| Compound | Symmetry | Case | Method | Result | observed |
|---|---|---|---|---|---|
| SrGaSiH | P3m1, trigonal | -2% biaxial strain in the (0001) plane | PBE+D3(BJ) | electron effective mass m* 0.30 m_0 | - |
| Na2CuF4 | I4/mmm, tetragonal | - | hybrid DFT (HSE06) | computed band gap 1.65 eV | - |
| LaNi2Ge2 | I4/mmm | +1% uniaxial strain along [001], other dimensions held | DFT (PBEsol) | lowest q = 0 optical phonon frequency ν_opt (minus sign if imaginary) 27.46 1/cm | - |
| Na6ZnS4 | P63mc, hexagonal | - | r2SCAN+rVV10 | highest piezoelectric coupling k² for thickness-longitudinal vibration 5.3 %; piezoelectric charge coefficient d_33 along the direction of its maximum 12.5 pC/N; maximum longitudinal piezoelectric stress coefficient 0.45 C/m2; largest transverse piezoelectric stress coefficient e31,f of a film clamped in plane 0.36 C/m2; largest g_33 over all crystal orientations 161.4 mV m/N; (e31,f²/ε)_max 1.7 GPa | - |
| Sr3SnSe2S2 | Fmm2, orthorhombic | - | hybrid DFT (HSE06) | computed band gap 1.65 eV | - |
| MgZnSSe | P3m1 | -0.5% biaxial strain in the (0001) plane | DFT (LDA) | volume per atom 21.7 A^3/atom | - |
| Sr2Ru2O7 | Fd-3m | - | DFT (r2SCAN) | net spin moment 0.00 μ_B/atom | - |
| GaNbS2Se2 | Pm, monoclinic | nanosheet, 1 layer | PBE+D3(BJ) | cleavage energy E_cl 0.41 J/m^2 | - |
| NiAl | P-6m2 | on the lattice of TiAl | DFT (PBE) | mean ρ_0 × λ over crystal directions 11.39 10⁻¹⁶ Ω m²; resistivity–mean free path product in the basal plane 13.87 10⁻¹⁶ Ω m²; bulk resistivity × MFP, c direction 8.385 10⁻¹⁶ Ω m² | - |
| fluorite-type titanium hydride | - | at 2 GPa | PET-OMAD-S (machine-learned potential) | volume per atom 6.9 A^3/atom | TiH2 (Fm-3m) at ambient pressure: volume = 7.25 Å³/atom (diffraction) |
| CaAl2Si2-type BaCd2As2 | P-3m1 | - | r2SCAN+rVV10 | ρ 6.25 g cm⁻³; formation energy with respect to competing phases -87 meV/atom; cohesive energy 3.00 eV atom⁻¹ | - |
| marcasite-type RuP2 | Pnnm | - | PET-OMAD | isochore slope dP/dT at 300 K computed with a machine-learned force field 2.73 MPa/K | - |
| MoCoRhCu | I-4m2, tetragonal | - | DFT (PBEsol) | Debye temperature derived from elastic moduli 425.7 K | - |
| YPbPS | P4/mmm, tetragonal | -1.5% biaxial strain in the (001) plane | DFT (PBE) | lowest q = 0 optical phonon frequency ν_opt (minus sign if imaginary) 62.64 1/cm | - |
| RbMnH3 | P63/mmc, hexagonal | - | r2SCAN+rVV10 | ρ 3.39 g cm⁻³; cohesive energy 2.44 eV atom⁻¹ | - |
| Ca3CdBr8 | R-3m, rhombohedral | - | r2SCAN+rVV10 | volume per atom 31.2 A^3/atom | - |
| Li2CeIBr5 | Cm | - | the Bethe-Salpeter equation (on r2SCAN's bands) | BSE-calculated electron–hole binding energy of the lowest-lying spin-singlet exciton 1.295 eV; splitting between the lowest singlet and the lowest bright exciton 755 meV; total oscillator strength of the lowest bright exciton 0.14 per nm³; singlet–triplet energy gap ΔE_ST 38.3 meV | - |
| K2MnVCl6 | Pmc21, orthorhombic | - | r2SCAN+U+rVV10 | max. atomic moment 4.45 Bohr magnetons; saturation magnetisation μ_0M_s 0.00 T; energy by which FM order is favored over the best competing order -59 meV per magnetic atom | - |
| L12 Pt3Pb | - | - | DFT (PBE) | shear modulus 43 GPa; Young's modulus E 118 GPa | - |
| NaNbO2 | P63/mmc, hexagonal | - | DFT (PBEsol) | lowest q = 0 optical phonon frequency ν_opt (minus sign if imaginary) 59.68 1/cm; lattice thermal conductivity at 300 K, averaged over x, y and z 30.75 W/m·K; lattice thermal conductivity perpendicular to the c axis at 300 K 41.60 W/m·K; lattice thermal conductivity in the c direction at 300 K 9.047 W/m·K; orientation-averaged phonon thermal conductivity at 300 K for isotopically pure material 30.77 W/m·K | - |
| CaAu2(CN)4 | C2/m, monoclinic | - | DFT (r2SCAN) | formation energy with respect to competing phases 280 meV/atom | - |
| Ca2Tl | P63/mmc, hexagonal | - | DFT (r2SCAN) | volume per atom 31.5 A^3/atom | - |
| Ta5SeS | I4mm, tetragonal | - | DFT (r2SCAN) | volume per atom 18.4 A^3/atom | - |
| BaMg2Sn2 | P4/nmm, tetragonal | - | r2SCAN+rVV10 | enthalpy of formation -0.59 eV atom⁻¹ | - |
| LaOsAl4Si2 | P4/mmm, tetragonal | - | DFT (PBE) | ρ 5.51 g cm⁻³; formation energy with respect to competing phases -1 meV/atom; cohesive energy 4.92 eV atom⁻¹; density of states at the Fermi energy 0.37 per eV per atom | - |
| BiSbS3 | R3m | sheet, 1 layer | PBE+D3(BJ) | cleavage energy E_cl 0.35 J/m^2 | - |
| rock salt sodium bromide | - | - | DFT (PBE) | computed lowest direct bandgap 4.064 eV | band gap = 7.5 eV (rock-salt, approximate) |
| FeAl3O6 | R32, rhombohedral | - | r2SCAN+U | volume per atom 8.9 A^3/atom | - |
| Mg2RuSn | F-43m, cubic | - | DFT (r2SCAN) | net spin moment 0.00 μ_B/atom | - |
| ordered Si0.5Sn0.5 | P63mc, hexagonal | - | HSE06@PBE | computed lowest direct bandgap 0.608 eV | - |
| BaGa3Ge | I4mm, tetragonal | - | DFT (r2SCAN) | ρ 6.14 g cm⁻³; formation energy with respect to competing phases 38 meV/atom; cohesive energy 3.35 eV atom⁻¹; density of states at the Fermi energy 0.20 per eV per atom | - |
| Hg2NiWO6 | P312, trigonal | - | r2SCAN+U | volume per atom 14.4 A^3/atom | - |